Ba2Mg5In5 (Pmmm) by r2SCAN => Ba-5d N(EF) per eV per Ba atom 0.65, In-5s N(EF) per eV per In atom 0.079, In-5p N(EF) per eV per In atom 0.47
Ba2HfTiO6 (P4mm), holes by HSE06 + SOC => peak relaxation-time-normalized power factor at 300 K 13 ×10¹⁰ W/(m K² s), peak relaxation-time-normalized power factor at 600 K 30 ×10¹⁰ W/(m K² s), peak relaxation-time-normalized power factor at 900 K 54 ×10¹⁰ W/(m K² s)
junction between KTaO3 and YIn0.75Lu0.25O3, strained to Ba0.5Pb0.5TiO3 (001) by a dielectric-dependent hybrid + SOC => band offset VBM(KTaO3) − VBM(YIn0.75Lu0.25O3) -0.280 eV, calculated band gap Eg of KTaO3 3.795 eV, calculated band gap Eg of YIn0.75Lu0.25O3 5.202 eV
MgTi2S4 (#12) by r2SCAN => d(log moment)/d(log volume) 0.32, hydrostatic bulk modulus 72.8 GPa
AuSbS2 (R-3m) by r²SCAN+rVV10 => normalized first moment of the occupied S 3p projected density of states about the VBM -3.65 eV
NbVMoFe (#216) by r²SCAN + SOC => m_orb(Nb) for M ∥ a -0.014 Bohr magnetons, m_orb(V) for M ∥ a -0.036 Bohr magnetons, m_orb(Fe) for M ∥ a 0.048 Bohr magnetons
Ag2GeP2 (#122), n-type carriers by r²SCAN + SOC (remark: The undoped crystal's own electrons and holes change the coefficient by 10 μV/K or more up to 10¹⁹ per cm³ at 300 K, up to 10¹⁹ at 600 K and up to 10²⁰ at 900 K, and the second set's often at heavier doping and lower temperature too. Those values hang on the overlap, and on giving electrons and holes the same relaxation time. r2SCAN can close a real gap. HSE06 gives these bands a gap of 0.19 eV) => maximum power factor per unit relaxation time (PF/τ) for Seebeck magnitudes ≥ 100 μV/K at 900 K 10 ×10¹⁰ W/(m K² s)
RhPt3 (#47) by PBEsol => average DOS within approximately ±0.2 eV of the Fermi level 1.837 states/eV per atom, avg. Fermi velocity vF 3.220 10⁵ m/s, isotropically averaged Drude plasma energy 7.895 eV, ⟨ρλ⟩ (orientational average) 3.521 10⁻¹⁶ Ω m²
SrLaZnGa (#216) by r2SCAN => DOS at EF 0.45 per eV per atom
P63/mmc Ti2AlC(0001) on Pnma NdScO3(100) by r²SCAN+rVV10 (remark: this method failed a lab check: work of separation) => ideal work of separation 2.44 J/m2
amorphous HfO2-Al2O3-TiO2 (molar ratio 80.7:10.5:8.8) by r²SCAN with HSE06's shift (remark: a learned potential made the glass) => calculated E_Tauc 4.457 eV, index of refraction at 633 nm 2.052
In2Ga2PSb3 (P3m1), -0.8% uniaxial strain along [0001] by r2SCAN => energy difference ΔE with respect to the unstrained lattice 0.623 meV per atom, uniaxial stress σ (positive in tension) -0.840 GPa
Ni6PdPt12 (#148) by r2SCAN => magnitude of the Pd quadrupole coupling constant 17.6 MHz, highest ν_NQR(Pd) 5.28 MHz
CoPd (#62) by PBEsol+DMFT => largest persistent d-electron local moment in the paramagnet 1.752 Bohr magnetons, largest instantaneous d-electron local moment 1.932 Bohr magnetons
amorphous O66.67Ti33.33, native titanium interstitial (Ti_i), mean over sites by HSE06 (remark: this method failed its lab check; a learned potential made the glass; only 3 of 6 sites gave a value) => U_eff (q = +3) 0.85 eV
CuHg(SeO3)2 (#14) by RPBE (remark: it relaxed far from the starting structure; in its own antiferromagnetic order) => magnetic moment 0.0 μB/atom
C8H12N2O3 (#2) by r²SCAN+rVV10 => elastic shear modulus 4.6 GPa, E 12.6 GPa, Poisson's ratio 0.35, crystal density 1.46 g/cm^3, hydrostatic bulk modulus 13.1 GPa, Ranganathan–Ostoja-Starzewski anisotropy index 6.2
NaMoGa2F6 (Fm-3m) by r2SCAN => calculated Eg 1.2 eV
TaSi (#63) by r2SCAN => formation energy per atom -0.4 eV atom⁻¹
lacunar spinel GaV4Se8 (#216) by rev-vdW-DF2 => magnetic moment 0.4 μB/atom [observed: GaV4Se8 (rhombohedral lacunar spinel, R3m): saturation moment per atom 0.06462 μB (single crystal, in a saturating field, SQUID magnetometry)]
Sc3YGaN5 (#44) by HSE06 => V/N 12 Å³ per atom
GaSe2 (#1) by r²SCAN+rVV10 and r²SCAN (remark: signs depend on the cell's orientation) => piezoelectric modulus d21 2.9 pC/N, piezoelectric modulus d22 22.2 pC/N, piezoelectric modulus d23 -3.1 pC/N, piezoelectric modulus d24 0.3 pC/N, piezoelectric modulus d25 -0.5 pC/N, piezoelectric modulus d26 25.1 pC/N
Ti3Ru2 (#123) by r2SCAN => mean interband ε″ (800–2500 nm) 33
BaMg2O3 (#164) by r2SCAN => elastic shear modulus 60 GPa, E 153 GPa